First-principles data

Ba8SrCa2 (space group C2/m) was studied in r²SCAN, where its mean atomic volume equals 61.9 Å^3/atom.
Mg2Zn2S3Te (space group Amm2) (4 GPa) was studied in GGA-PBEsol, where its mean atomic volume equals 21.6 Å^3/atom.
Experimentally, CsMn(CN)3 (Fm-3m) has a volume of 18.64 Å³/atom (293 K, diffraction). CsMn(CN)3 (space group Fm-3m) was studied in r²SCAN, where its mean atomic volume equals 15.9 Å^3/atom.
Within r²SCAN, Zn3MnVN4 (space group P-42_1m) is found to have a mean atomic volume of 11.8 Å^3/atom.
Within mBEEF, InGa2AlSb2As2 (space group Cm) (remark: doubtful: the cell isn't fully relaxed) is found to have a mean atomic volume of 27.2 Å^3/atom.
In the lab, unstrained AgGaS2 (I-42d) shows a volume of 21.30 Å³/atom (diffraction). Within WC, chalcopyrite AgGaS2 (space group I-42d) (+3% uniaxial strain along [100]) is found to have a mean atomic volume of 21.4 Å^3/atom.
Within GGA-PBEsol, KHI2 (space group I4/mcm) (+3% biaxial strain in the (001) plane) is found to have a mean atomic volume of 34.8 Å^3/atom.
Within r2SCAN+rVV10, SrPdTe (space group I4_1md) is found to have a mean atomic volume of 26.8 Å^3/atom.
GaAsSiSe (space group P3m1) was studied in r2SCAN+rVV10, where its mean atomic volume equals 23.9 Å^3/atom.
Mg2Nb2VO8 (space group C2/c) was studied in r2SCAN+U, where its mean atomic volume equals 11.2 Å^3/atom.
Measurements on MgF2 (P42/mnm) find a volume of 10.73 Å³/atom (diffraction). Within HSE, fluorite-type MgF2 (space group Fm-3m) is found to have a mean atomic volume of 10.0 Å^3/atom.
Within r²SCAN, NaLi2TlF6 (space group R3) is found to have a mean atomic volume of 11.7 Å^3/atom.